Computed values

As measured, SiS2 (bulk chain structure of edge-sharing tetrahedra, Ibam) has a highest zone-centre phonon of 630 cm⁻¹ (Raman).
Task: estimate the rev-vdW-DF2 result for SiS<sub>2</sub> (P3<sub>1</sub>21, no. 152).
Answer: position of the strongest Raman peak above 50 cm⁻¹ 291 1/cm and highest Γ-point phonon frequency without LO–TO splitting 524 1/cm